1. LiSbCr4O8 (space group Imm2): SevenNet-0 (machine-learned potential) (remark: doubtful) VRH shear modulus G 16.32 GPa, E_Hill 47.06 GPa, Voigt-Reuss-Hill Poisson ratio ν_VRH 0.441, speed of sound (longitudinal, polycrystalline) 5.714 km/s, polycrystalline transverse sound velocity 1.852 km/s, Debye temperature (elastic) 277.4 K
2. GaAlBi₂ (space group P4̄m2), same cell size and shape as GaAlSb₂: optB88-vdW (remark: doubtful) VRH shear modulus G 17.46 GPa, E_Hill 47.62 GPa, elastic stiffness coefficient c11 83.45 GPa, elastic stiffness coefficient c12 41.54 GPa, elastic stiffness coefficient c13 49.14 GPa, elastic stiffness coefficient c33 75.54 GPa
3. CaNi2As2 (space group I4/mmm): PET-OMAD-S (machine-learned potential) VRH shear modulus G 36.02 GPa, E_Hill 95.65 GPa, elastic stiffness coefficient c11 170.7 GPa, elastic stiffness coefficient c12 39.06 GPa, elastic stiffness coefficient c13 69.61 GPa, elastic stiffness coefficient c33 135.0 GPa
4. ScInN₂ (space group P3m1), (0001)-plane biaxial strain: +3.6%: PBEsol VRH shear modulus G 55.49 GPa, E_Hill 149.2 GPa, elastic stiffness coefficient c11 255.3 GPa, elastic stiffness coefficient c12 192.2 GPa, elastic stiffness coefficient c13 111.1 GPa
5. Au₂AgIn (space group P3m1): PET-OMAD-S (machine-learned potential) VRH shear modulus G 23.32 GPa, E_Hill 65.31 GPa, elastic stiffness coefficient c11 125.4 GPa, elastic stiffness coefficient c12 90.26 GPa, elastic stiffness coefficient c13 101.7 GPa, elastic stiffness coefficient c33 162.6 GPa
6. MgZnO2 (space group P-6m2), -1% uniaxial strain along [1-100]: PBEsol VRH shear modulus G 51.54 GPa, E_Hill 138.2 GPa, total energy per atom referenced to zero strain 0.390 meV per atom, uniaxial stress σ (positive in tension) -0.890 GPa, Voigt-Reuss-Hill Poisson ratio ν_VRH 0.341
7. L12 PtCu₃: PET-OMAD-S (machine-learned potential) VRH shear modulus G 59.75 GPa, E_Hill 161.8 GPa, elastic stiffness coefficient c11 226.7 GPa, elastic stiffness coefficient c12 163.6 GPa, elastic stiffness coefficient c44 91.42 GPa, Voigt-Reuss-Hill Poisson ratio ν_VRH 0.354
8. SnPbTe₂ (space group P4/mmm): PET-OMAD-S (machine-learned potential) VRH shear modulus G 21.03 GPa, E_Hill 54.22 GPa, maximum zone-centre vibrational frequency of the computational cell 83.18 cm^-1, mixing enthalpy with respect to Fm3̄m PbTe and Fm3̄m SnTe 4.980 meV per atom, Voigt-Reuss-Hill Poisson ratio ν_VRH 0.289, speed of sound (longitudinal, polycrystalline) 3.082 km/s
9. orthorhombic silicon disulfide, (100)-plane biaxial strain: +1.2%: PBE+D3(BJ) VRH shear modulus G 7.63 GPa, E_Hill 19.78 GPa, total energy per atom referenced to zero strain 1.294 meV per atom, average in-plane stress (σxx + σyy)/2 (tensile > 0) 0.864 GPa, Voigt-Reuss-Hill Poisson ratio ν_VRH 0.296
10. Co₂ZrSi₂ (space group I4/mmm): PET-OMAD-S (machine-learned potential) VRH shear modulus G 106.7 GPa, E_Hill 267.8 GPa, elastic stiffness coefficient c11 292.4 GPa, elastic stiffness coefficient c12 127.1 GPa, elastic stiffness coefficient c13 119.3 GPa, elastic stiffness coefficient c33 322.6 GPa
11. antifluorite lithium selenide: PET-OMAD-S (machine-learned potential) VRH shear modulus G 23.86 GPa, E_Hill 57.94 GPa, elastic stiffness coefficient c11 63.39 GPa, elastic stiffness coefficient c12 18.98 GPa, elastic stiffness coefficient c44 25.03 GPa, maximum zone-centre vibrational frequency of the computational cell 445.6 cm^-1
12. lonsdaleite germanium, at a pressure of 3 GPa: PET-OMAD-S (machine-learned potential) VRH shear modulus G 42.33 GPa, E_Hill 107.8 GPa, elastic stiffness coefficient c11 137.6 GPa, elastic stiffness coefficient c12 51.67 GPa, elastic stiffness coefficient c13 43.21 GPa, elastic stiffness coefficient c33 161.0 GPa [experiment: Ge (Fd-3m): Young's modulus = 131.6 GPa (isotropic aggregate from single-crystal elastic data); Ge (Fd-3m) at ambient pressure: shear modulus = 52 GPa (300 K)]
13. TaWRuC (space group P6̄m2): PET-MAD-S 1.6 (machine-learned potential) VRH shear modulus G 119.8 GPa, E_Hill 314.6 GPa, elastic stiffness coefficient c11 451.3 GPa, elastic stiffness coefficient c12 142.7 GPa, elastic stiffness coefficient c13 203.1 GPa, elastic stiffness coefficient c33 544.4 GPa
14. In4N3Cl3 (space group Cm): PET-OMat-S (machine-learned potential) VRH shear modulus G 11.50 GPa, E_Hill 30.80 GPa, Voigt-Reuss-Hill Poisson ratio ν_VRH 0.339, speed of sound (longitudinal, polycrystalline) 3.208 km/s, polycrystalline transverse sound velocity 1.585 km/s, Debye temperature (elastic) 188.9 K
15. Cd₄Se₃S (space group Cm): PBEsol VRH shear modulus G 15.18 GPa, E_Hill 41.63 GPa, maximum zone-centre vibrational frequency of the computational cell 259.7 cm^-1, mixing enthalpy with respect to P63mc CdSe and P63mc CdS 4.883 meV per atom, Voigt-Reuss-Hill Poisson ratio ν_VRH 0.372, speed of sound (longitudinal, polycrystalline) 3.691 km/s
16. hexagonal nickel selenide (space group P6₃/mmc): MACE-MPA-0 (machine-learned potential) VRH shear modulus G 22.06 GPa, E_Hill 62.14 GPa, elastic stiffness coefficient c11 137.6 GPa, elastic stiffness coefficient c12 105.3 GPa, elastic stiffness coefficient c13 87.11 GPa, elastic stiffness coefficient c33 182.1 GPa
17. MnFeCo₆ (space group Pmm2), (1+1) SL: PET-OMat-S (machine-learned potential) VRH shear modulus G 96.87 GPa, E_Hill 204.6 GPa
18. cadmium thiogallate (CdGa₂S₄), at a pressure of 6 GPa: PET-OMAD-S (machine-learned potential) VRH shear modulus G 25.24 GPa, E_Hill 67.22 GPa, elastic stiffness coefficient c11 86.55 GPa, elastic stiffness coefficient c12 48.06 GPa, elastic stiffness coefficient c13 61.30 GPa, elastic stiffness coefficient c33 86.56 GPa
19. NbW₃ (space group Fm3̄m): PET-OMAD-S (machine-learned potential) VRH shear modulus G 98.28 GPa, E_Hill 261.6 GPa, maximum zone-centre vibrational frequency of the computational cell 231.9 cm^-1, mixing enthalpy (reference states: Nb and W, both in space group Im3̄m) -41.36 meV per atom, Voigt-Reuss-Hill Poisson ratio ν_VRH 0.331, speed of sound (longitudinal, polycrystalline) 4.835 km/s
20. perovskite KMgF3 (space group Pm-3m): PET-OMAD-S (machine-learned potential) VRH shear modulus G 45.97 GPa, E_Hill 113.7 GPa, elastic stiffness coefficient c11 137.5 GPa, elastic stiffness coefficient c12 39.28 GPa, elastic stiffness coefficient c44 44.00 GPa, maximum zone-centre vibrational frequency of the computational cell 496.7 cm^-1 [experiment: shear modulus = 47 GPa (cubic perovskite), C11 = 138 GPa, C12 = 43.6 GPa, C44 = 49.83 GPa]
21. In₂PAs (space group I4̄2d): LDA VRH shear modulus G 30.66 GPa, E_Hill 79.57 GPa, elastic stiffness coefficient c11 92.02 GPa, elastic stiffness coefficient c12 52.16 GPa, elastic stiffness coefficient c13 52.35 GPa, elastic stiffness coefficient c33 91.81 GPa
22. Rb₄IrAuC₄ (space group P3̄m1): MACE-MPA-0 (machine-learned potential) VRH shear modulus G 15.68 GPa, E_Hill 41.12 GPa, elastic stiffness coefficient c11 39.47 GPa, elastic stiffness coefficient c12 18.59 GPa, elastic stiffness coefficient c13 5.99 GPa, elastic stiffness coefficient c33 268.4 GPa
23. Pb2HgTe3 (space group P-3m1): WC VRH shear modulus G 12.49 GPa, E_Hill 34.63 GPa, elastic stiffness coefficient c11 67.89 GPa, elastic stiffness coefficient c12 45.84 GPa, elastic stiffness coefficient c13 41.04 GPa, elastic stiffness coefficient c33 63.90 GPa
24. Al4As3P (space group P-43m): LDA VRH shear modulus G 42.78 GPa, E_Hill 108.8 GPa, maximum zone-centre vibrational frequency of the computational cell 402.1 cm^-1, mixing enthalpy with respect to F4̄3m AlP and F4̄3m AlAs 4.848 meV per atom, Voigt-Reuss-Hill Poisson ratio ν_VRH 0.271, empirical Vickers hardness estimate 6.459 GPa
25. TiPtAl₂ (space group P3m1): PET-MAD-S 1.6 (machine-learned potential) VRH shear modulus G 55.06 GPa, E_Hill 144.2 GPa, elastic stiffness coefficient c11 178.8 GPa, elastic stiffness coefficient c12 92.77 GPa, elastic stiffness coefficient c13 79.83 GPa, elastic stiffness coefficient c33 293.6 GPa
26. CuAu-I ordered InGaAs₂ (space group P4̄m2): PET-OMat-S (machine-learned potential) VRH shear modulus G 28.83 GPa, E_Hill 72.93 GPa, elastic stiffness coefficient c11 96.44 GPa, elastic stiffness coefficient c12 20.07 GPa, elastic stiffness coefficient c13 38.33 GPa, elastic stiffness coefficient c33 79.35 GPa
27. AgPt (space group P3̄m1): PET-OMAD-S (machine-learned potential) VRH shear modulus G 60.36 GPa, E_Hill 163.0 GPa, elastic stiffness coefficient c11 310.5 GPa, elastic stiffness coefficient c12 147.2 GPa, elastic stiffness coefficient c13 114.2 GPa, elastic stiffness coefficient c33 272.0 GPa
28. ZrTiSiGe (space group Pm): PET-MAD-S 1.6 (machine-learned potential) VRH shear modulus G 79.81 GPa, E_Hill 197.4 GPa, maximum zone-centre vibrational frequency of the computational cell 406.8 cm^-1, Voigt-Reuss-Hill Poisson ratio ν_VRH 0.237, speed of sound (longitudinal, polycrystalline) 6.261 km/s, polycrystalline transverse sound velocity 3.677 km/s
29. rock-salt sodium fluoride: PBE VRH shear modulus G 30.13 GPa, E_Hill 74.17 GPa, elastic stiffness coefficient c11 93.57 GPa, elastic stiffness coefficient c12 22.09 GPa, elastic stiffness coefficient c44 26.88 GPa [experiment: shear modulus = 31.2 GPa (isotropic average of measured elastic constants), Young's modulus = 77 GPa (cubic, polycrystal, 293 K), C11 = 97 GPa (cubic, single crystal, 298 K), C12 = 24.2 GPa (cubic, single crystal, 298 K), C44 = 28.2 GPa (298 K, ultrasonic pulse superposition)]
30. In2GaAlSb4 (space group Cm): PET-MAD-S 1.6+D3(BJ) (machine-learned potential) VRH shear modulus G 23.70 GPa, E_Hill 60.88 GPa, Voigt-Reuss-Hill Poisson ratio ν_VRH 0.285, empirical Vickers hardness estimate 3.578 GPa, speed of sound (longitudinal, polycrystalline) 3.828 km/s, polycrystalline transverse sound velocity 2.100 km/s
31. antifluorite sodium oxide: PET-OMAD-S (machine-learned potential) VRH shear modulus G 29.85 GPa, E_Hill 74.45 GPa, elastic stiffness coefficient c11 105.7 GPa, elastic stiffness coefficient c12 20.82 GPa, elastic stiffness coefficient c44 23.51 GPa, Voigt-Reuss-Hill Poisson ratio ν_VRH 0.247
32. TaW₂N₃ (space group P6̄2m): MACE-MPA-0 (machine-learned potential) VRH shear modulus G 175.7 GPa, E_Hill 467.9 GPa, elastic stiffness coefficient c11 716.3 GPa, elastic stiffness coefficient c12 375.9 GPa, elastic stiffness coefficient c13 290.8 GPa, elastic stiffness coefficient c33 813.8 GPa